First-principles data

Formula & Space group & Case & Theory & Remark & Result & experiment \\
\hline
tetragonal BaCuAsS$_{4}$ & I-4 & - & r²SCAN+rVV10 & - & electron density of states mass 1.4 m_e; effective density of conduction states at 300 K 4.1e+19 per cm³; distance to the next conduction band 1.14 eV; hole mass 1.7 m_e; hole density of states mass 1.5 m_e; effective density of valence states at 300 K 4.5e+19 per cm³ & - \\
Ag2GaBO4 & Pc & - & HSE06 & - & calculated least direct gap 2.38 eV & - \\
amorphous Co61Ti18Zr11Hf10 & - & - & r2SCAN & a learned potential made the glass & density 8.634 g/cm³; mean coordination 12.35; mean bond length 2.704 Å; formation energy -0.107 eV/atom & - \\
monoclinic TlZnPO$_{4}$ & P2$_{1}$ & - & r2SCAN & - & mean Bader basin volume (Tl) 29.7 Å³; mean Bader basin volume (Zn) 10.7 Å³; mean Bader basin volume (P) 2.8 Å³; mean Bader basin volume (O) 15.5 Å³ & - \\
orthorhombic Sr$_{3}$Cu$_{2}$In$_{9}$ & Immm & - & r2SCAN & - & interband ε2 (0.5 eV) 64; interband ε2 (0.75 eV) 59; interband ε2 (1 eV) 40; interband ε2 (1.25 eV) 30; interband ε2 (1.5 eV) 27; interband ε2 (2 eV) 24 & - \\
SnGeMoO6 & P42nm & - & r2SCAN & - & mean Bader charge (Sn) 2.60 e; mean Bader charge (Ge) 2.55 e; mean Bader charge (Mo) 2.36 e; mean Bader charge (O) -1.25 e & - \\
AgMgVO4 & Pnma & interstitial H, in equilibrium with the phases into which the crystal would decompose & r²SCAN with HSE06 band edges & - & formation energy with Fermi level at valence band top (charge +1) -0.47 eV; formation energy with Fermi level at valence band top (charge 0) 2.29 eV; formation energy with Fermi level at valence band top (charge -1) 5.82 eV & - \\
cubic Cd$_{4}$As$_{2}$I$_{3}$ & Pa-3 & - & r²SCAN+rVV10 & - & lattice constant a 13.018 Å & a = 12.993 Å (diffraction) \\
C12H10Br2 & C2/c & - & r²SCAN with spin–orbit coupling & - & valence spin splitting 0.00 meV; valence spin splitting coefficient α 0.00 eV Å; conduction spin splitting 0.00 meV; conduction spin splitting coefficient α 0.00 eV Å & - \\
tetragonal AcZn$_{2}$VN$_{4}$ & I-42m & [001] axis strained uniaxially by +1% & r²SCAN+rVV10+SOC & - & volume 13.1 Å³ per atom & - \\
orthorhombic Y$_{3}$Cu$_{2}$ & Cmmm & - & r2SCAN & - & reflectance (450 nm) 44 %; reflectance (550 nm) 50 %; reflectance (633 nm) 55 %; reflectance (650 nm) 55 % & - \\
tetragonal Sm$_{2}$Ti$_{2}$O$_{5}$S$_{2}$ & I4/mmm & substitutional Mg impurity at the Sm site & DD-RSH-CAM & further charges may be stable; 4f levels left out & transition level above valence band (0/-1) 0.30 eV; transition level below conduction band (0/-1) 2.40 eV & - \\
orthorhombic BeB$_{2}$C$_{2}$ & Pmmn & - & HSE06 & - & calculated band gap 1.08 eV & - \\
orthorhombic La$_{3}$Ni$_{2}$Sn$_{7}$ & Cmmm & - & SevenNet-l3i5 (machine-learned potential) & - & volume 25.1 Å³ per atom & - \\
orthorhombic Mg$_{2}$ZnSe$_{2}$S & Cmc2$_{1}$ & - & HSE06 & - & calculated band gap 3.50 eV & - \\
orthorhombic PtIrO$_{4}$ & Cmmm & - & r2SCAN & - & plasma frequency 2.08 eV; rms Fermi velocity 2.40 ×10⁵ m/s; resistivity times mean free path 30.3 ×10⁻¹⁶ Ω m²; lowest plasma frequency 1.28 eV; highest plasma frequency 2.58 eV; resistivity times mean free path along best axis 21.7 ×10⁻¹⁶ Ω m² & - \\